Computed values

Task: estimate the r2SCAN+DMFT at 600 K, paramagnetic result for NbO (Pm-3m, #221).
Answer: mass enhancement by DMFT 1.11, electronic heat capacity coefficient γ by DMFT, per formula unit 2.2 mJ/(mol K²), largest instantaneous local moment along one axis by DMFT 1.56 μB, paramagnet's largest lasting local moment along one axis by DMFT 0.10 μB and paramagnet's gap by DMFT 0.0 eV
As measured, it has a Sommerfeld coefficient of 2.48 mJ/(mol K²) (ordered defect NaCl) and a band gap of 0 eV (a metal, no gap).